DFT results

Within a Pourbaix diagram (r²SCAN+rVV10, with tabulated energies of ions and oxides), Bi2Th3O7Te2 in P-3m1 is found to have a peak proportion of atoms other than oxygen and hydrogen passing into solution or the gas phase in the −0.7 to 0.7 V window at pH 7 of 29 %, a volume of O-bearing solid corrosion products normalised to the parent volume where the parent is least stable in the −0.7 to 0.7 V window at pH 7 of 0.5 and a highest energy above the Pourbaix hull at pH 7 for potentials from −0.7 to 0.7 V of 0.33 eV per atom.
Within r²SCAN, tetragonal yttrium oxychloride in P4/nmm is found to have a crystal density of 4.59 g/cc, a formation energy ΔEcp relative to the most competing phases of 17 meV atom⁻¹ and a cohesion energy of 6.18 eV per atom.
AcPtSb in P2_13 was studied in r²SCAN+rVV10, where its crystal density equals 10.49 g/cc, its cohesion energy equals 5.44 eV per atom and its density of states at the Fermi energy equals 0.008 per eV per atom.
Within LDA, Na4IF3 in Pm-3m is found to have a polycrystalline transverse sound velocity of 2.378 km s⁻¹ and a Debye temperature ΘD from the average sound velocity of 298.2 K.
LaNi2H6 in P6/mmm was studied in r²SCAN, where its crystal density equals 5.79 g/cc, its cohesion energy equals 3.49 eV per atom and its density of states at the Fermi energy equals 0.094 per eV per atom.
PbAlB2O5F in Pmn2_1 was studied in HSE06, where its calculated smallest direct gap equals 4.71 eV.
Within r²SCAN+rVV10, SrBi2S4 in Pnma (temperature: 300) is found to have a lattice thermal conductivity along the most conductive direction at 300 K (BTE, r2SCAN) of 1.41 W/mK, a direction-averaged phonon thermal conductivity of the isotopically pure crystal at 300 K from the Boltzmann transport equation with r2SCAN of 0.91 W/mK, a r2SCAN BTE 4ph share of heat-carrying phonon scattering at T = 300 K of 15 %, a Λ at κ_cum/κL = 0.5 (r2SCAN phonon BTE, 300 K) of 6.6 nm, an a-axis lattice thermal conductivity at 300 K (r2SCAN, phonon BTE) of 0.63 W/mK and a b-axis lattice thermal conductivity at 300 K from the Boltzmann transport equation with r2SCAN of 1.41 W/mK.
IrCu in P4/mmm was studied in r²SCAN, where its phonon resistivity ρph perpendicular to c at T = 300 K equals 14.69 μΩ-cm, its phonon-limited resistivity along the c axis at 300 K equals 19.73 μΩ-cm, its total EPC strength λ equals 0.691 and its conduction-electron mean free path at 300 K equals 3.322 nm.
Within PBEsol, 2H-copper scandium oxide in P6_3/mmc (remark: without LO-TO splitting) is found to have a highest Γ-point phonon frequency of 745 1/cm.
RbNa5O3 in P4/nmm was studied in HSE06, where its calculated smallest direct gap equals 3.16 eV.
Rb2Pt3S4 in Fmmm was studied in r²SCAN+rVV10, where its magnetic moment equals 0.00 μB/atom.
Within PBE, O3-lithium cobaltate is found to have a calculated min. direct gap of 1.059 eV.
Within r²SCAN, Rb2BiTaO6 in Fm-3m is found to have an electronic contribution to the dielectric constant from r2SCAN of 5.52.
Within PET-MAD-S 1.6 (machine-learned potential), calcite-type scandium borate in R-3c is found to have a κl,avg (300 K) of 15.97 W/mK, an in-plane (⊥ c) lattice thermal conductivity at 300 K of 15.70 W/mK, a c-axis phonon thermal conductivity κph at T = 300 K of 16.50 W/mK and a κl,avg (300 K, no isotope scattering) of 16.13 W/mK. As measured, ScBO3 (R-3c) has a thermal conductivity of 23 W/(m K) (along c, 300 K, absolute steady-state longitudinal heat flow).
oldhamite (calcium sulphide) was studied in PBEsol (remark: without LO-TO splitting), where its highest Γ-point phonon frequency equals 231 1/cm. As measured, it has a highest zone-centre phonon of 229 cm⁻¹ (single crystal, infrared reflection).
Ba3Ti2SnO9 in Cmmm (+1.2% uniaxial deformation along [100]) was studied in PBE (remark: doubtful), where its directionally averaged hole effective mass (harmonic mean) equals 1.267 m0.
Within HSE06, K2TiO2S in C2/c is found to have an ε∞ of 3.43, a lowest zone-center optical phonon frequency of 63 1/cm and a highest Γ-point phonon frequency including LO–TO splitting of 750 1/cm.
Within r²SCAN+U fit to orders, Monte Carlo, Fe3CrO6 in R32 (transition: Néel) is found to have a Néel temperature TN from a fit to the energies of magnetic orderings of 594 K.
MnVF5 in C2/c was studied in r²SCAN, where its largest atomic magnetic moment equals 4.15 μ_B, its magnetization equals 0.00 T and its min(E_non-FM) − EFM equals -1 meV per magnetic atom.
Within r²SCAN+rVV10, Rb2CuAuCl6 in I4/mmm is found to have a magnetic moment of 0.00 μB/atom.
Within r²SCAN+rVV10, SbS2 in C2/m (gap: HSE06, wavelength: 589, thickness: 500) is found to have a calculated Kane energy at the minimum direct band gap of 0.65 eV.
SrGa in Pm-3m was studied in r²SCAN, where its magnetic moment equals 0.00 μB/atom.
Within PBEsol, Pb3HgS4 in P3m1 is found to have a calculated band gap of 0.61 eV.
ScZrC2 in R-3m was studied in r²SCAN, where its crystal density equals 5.13 g/cc, its formation energy ΔEcp relative to the most competing phases equals 138 meV atom⁻¹, its cohesion energy equals 6.90 eV per atom and its density of states at the Fermi energy equals 0.48 per eV per atom.